First-principles data

- trigonal LiScMo2O8 (No. 164): DFT-HSE06 calculated band gap 5.2 eV
- monoclinic PrSCl (No. 14): r²SCAN+rVV10 quadrupole coupling size (Cl) 8.99 MHz, highest NQR line (Cl) 4.93 MHz
- junction between SrSnO3 and LaScO3 (substrate: K0.5Na0.5Ta0.25Nb0.75O3(001)): a dielectric-dependent hybrid + spin-orbit coupling hole barrier from the first layer into the second -0.873 eV, calculated first layer's gap 4.612 eV, calculated second layer's gap 6.213 eV
- Sr2CuO2Cl2 (I4/mmm): r²SCAN+rVV10 (remark: in its own antiferromagnetic order) magnetic moment 0.0 μB per atom
- rhombohedral La2Se3 (dilanthanum triselenide) (No. 167): B3PW91 calculated smallest direct gap 3.652 eV; vs observed: La2Se3 (I-43d): band gap 2.3 eV
- monoclinic LiTlNd2Mo4O16 (No. 15), H in an interstitial position (H_i): DFT-HSE06 (remark: 4f levels left out) transition level above valence band (+1/0) 2.42 eV, transition level below conduction band (+1/0) 1.39 eV
- orthorhombic CsAcHgSe3 (No. 63): r²SCAN+rVV10 electrons per atom (filled shells, Cs 5p) 6.0, band centre from the valence band top (filled shells, Cs 5p) -7.65 eV, electrons per atom (filled shells, Hg 5d) 9.9, band centre from the valence band top (filled shells, Hg 5d) -6.28 eV, electrons per atom (filled shells, Ac 6d) 1.9, electrons per atom (filled shells, Ac 5f) 0.5
- orthorhombic Y3Ni2Zn9 (No. 71), double counting: fixed, bands: r2scan, kelvin: 600: r²SCAN+DMFT at 600 K with a fixed double counting, paramagnetic paramagnet's gap by DMFT 0.0 eV, mass enhancement by DMFT 1.05, electronic heat capacity coefficient γ by DMFT, per formula unit 22.8 mJ/(mol K²), paramagnet's largest lasting local moment along one axis by DMFT 0.05 μB, largest instantaneous local moment along one axis by DMFT 0.93 μB
- trigonal TeS2 (tellurium disulfide) (No. 164): r²SCAN+rVV10 formation energy 0.1 eV per atom
- orthorhombic Sr3In2GeSi (No. 44): DFT-r2SCAN reflectance (450 nm) 46 %, reflectance (550 nm) 44 %, reflectance (633 nm) 40 %, reflectance (650 nm) 41 %
- Mg2B (P-3m1), Ga substituting for B, 1 in 18: DFT-HSE06 density of states within about 0.4 eV of the Fermi level 0.257 states/eV per atom
- monoclinic Sc4Ti2Si3N3 (No. 15): DFT-r2SCAN electrons per atom (filled shells, Sc 3d) 1.8, band centre from the Fermi level (filled shells, Sc 3d) -2.85 eV, electrons per atom (filled shells, Ti 3d) 2.7, band centre from the Fermi level (filled shells, Ti 3d) -2.76 eV, electrons per atom (filled shells, Si 3p) 3.0, band centre from the Fermi level (filled shells, Si 3p) -3.28 eV
- hexagonal BaVSe3: DFT-r2SCAN (remark: has imaginary modes) most imaginary phonon frequency -68 cm-1, highest phonon frequency 327 cm-1
- LiErO2 (P21/c), at 600 K: DFT-r2SCAN frequency below which heat is carried in 100 nm grains (50%) 67 cm-1, frequency below which heat is carried in 100 nm grains (90%) 310 cm-1
- TaNb6 (I4/mmm), +1.6% biaxial strain in the (001) plane: DFT-HSE06 calculated band gap 0.0 eV
- orthorhombic YMnSn2 (No. 55): DFT-r2SCAN sizes of spin moments (with spin-orbit coupling, Mn) 3.92 μB, net spin moment (with spin-orbit coupling) 3.77 μB per formula unit
- orthorhombic Nb6NiC4 (No. 63): DFT-r2SCAN interband ε2 (3 eV) 17, interband ε2 (5 eV) 12
- Tl4O2(CO2) (P-3m1): DFT-r2SCAN density 6.83 g/cm³, energy above competing phases 179 meV/atom, cohesive energy 3.89 eV/atom
- CaAl2Si2-type BaMg2As2: r²SCAN+rVV10 rms displacement along one axis at 0 K (Ba) 0.039 Å, rms displacement along one axis at 0 K (Mg) 0.058 Å, rms displacement along one axis at 0 K (As) 0.042 Å
- cubic Ca6SnO8 (No. 225): DFT-r2SCAN mean Bader charge (Ca) 1.55 e, mean Bader charge (Sn) 2.43 e, mean Bader charge (O) -1.47 e
- O60Ga40 glass, H on the O site (H_O), site average at EF = Ev, μ values from the H2 and O2 molecules: DFT-r2SCAN (remark: the same calculation in HSE06 failed its lab check; a learned potential made the glass) formation energy (charge +1) 1.64 eV, formation energy (charge 0) 5.26 eV, formation energy (charge -1) 7.49 eV
- monoclinic CaMg(AsO4)F (No. 15), Mo on the As site (Mo_As): r²SCAN with HSE06 band edges unpaired electrons (charge +1) 0.00, unpaired electrons (charge 0) 1
- tetragonal Sr3FeTiO7 (No. 107): r²SCAN+U field gradient Vzz (Fe) -2.39 ×10²¹ V/m², field gradient's asymmetry (Fe) 0.00, field gradient Vzz (Ti) 0.96 ×10²¹ V/m², field gradient's asymmetry (Ti) 0.00, quadrupole coupling size (Ti) 5.74 MHz, highest NQR line (Ti) 1.23 MHz
- rhombohedral bismuth iron oxide, biaxially strained by -1% in the (11-20) plane: DFT-HSE06 calculated smallest direct gap 3.510 eV, largest spin moment on one atom 4.061 μB, energy relative to the unstrained cell 1.397 meV/atom, mean in-plane stress, positive in tension -1.794 GPa; vs observed: BiFeO3 (R3c): ordered moment 3.9 μB (for Fe, give or take 0.2, including the spin that spreads onto neighbouring oxygen, at 5 K, by inelastic neutron scattering, on a single crystal)